cubic LaAlO3(110)/InNbO4(110) by r²SCAN+rVV10 => work of separation 1.54 J/m², shortest distance across 2.14 Å, interface dipole -0.85 eV
orthorhombic cesium zinc tin selenide Cs2ZnSn3Se8 [P212121] by PBE+D3 => lattice constant a 7.829 Å, lattice constant b 12.502 Å, lattice constant c 18.411 Å; vs experiment: a = 7.815, b = 12.653, c = 18.375 Å (293 K, diffraction, on the paper's own axes)
Ca0.5Pb0.5TiO3/YAl0.25In0.75O3 (substrate: LSAT(001)) by a dielectric-dependent hybrid+SOC (remark: this method failed a lab check: barrier for electrons) => electron barrier from the first layer into the second 1.94 eV
orthorhombic CaHPd2Sb [Cmcm] by r2SCAN meta-GGA => states at the Fermi level 0.29 per eV per atom
CmSCl [P21/c] by r²SCAN+rVV10 => distance to the next valence band of its spin 0.06 eV
trigonal barium manganese ruthenium oxide BaMnRuO6 [P312] by r²SCAN+U => energy above hull 14 meV/atom, density 5.03 g/cm³
tetragonal intermetallic BaCu4Ga4 [I4/m] by r2SCAN meta-GGA => nearest neighbours (Cu–Ga) 2.41 Å, nearest neighbours (Ba–Cu) 3.26 Å
trigonal Cl6LiNaSb [P-31c] by r²SCAN+rVV10 => electron density of states mass 0.98 m_e, effective density of conduction states at 300 K 2.5e+19 per cm³, distance to the next conduction band of its spin 0.04 eV, distance to the conduction bottom of the other spin 3.68 eV, hole mass 17 m_e, hole density of states mass 17 m_e
GdMn2Si2 [I4/mmm], -0.8% biaxial strain in the (001) plane by r2SCAN meta-GGA => net moment 2.37 μB/atom; vs experiment: unstrained GdMn2Si2 (ThCr2Si2 type, I4/mmm): saturation moment per atom = 0.874 μB (powder, 4.2 K, at 20 kOe, Faraday method)
CaY2Rh2 [P4/mbm] by r2SCAN meta-GGA => bulk modulus 79 GPa
trigonal magnesium zinc selenide MgZnSe2 [P3m1], Li_Mg by r²SCAN+rVV10 with HSE06 band edges (remark: further charges may be stable) => transition level above valence band (0/-1) 0.56 eV, transition level below conduction band (0/-1) 2.22 eV
hexagonal tungsten molybdenum sulfide W3MoS8 [P-6m2], (0001)-oriented surface, top layer S, then W, S, S, W, S, S and Mo, from the bulk band edges by r²SCAN+rVV10 => surface ionization energy 5.31 eV
monoclinic titanium molybdenum fluoride TiMoF6 [C2/m] by r²SCAN+U => density 3.40 g/cm³
SmPtAs [P63/mmc] by r2SCAN meta-GGA => unscreened plasma energy of free electrons 2.63 eV, lowest plasmon 14.37 eV, sunlight absorbed by an opaque piece 53 %, daylight through a 10 nm film 30 %, width of hyperbolic range 0.00 eV, mean interband ε2 from 800 to 2500 nm 23
AgMn3(H2AsO4)(AsO4)2 [C2/c] by r²SCAN+U => energy of formation -1.57 eV/atom
rhombohedral O8PbSe2Tl2 [R-3m] by DFT (PBEsol) => shear modulus (Hill average) 9.15 GPa, Young's modulus (Hill average) 25.30 GPa, elastic constant C11 50.92 GPa, elastic constant C12 39.20 GPa, elastic constant C13 23.62 GPa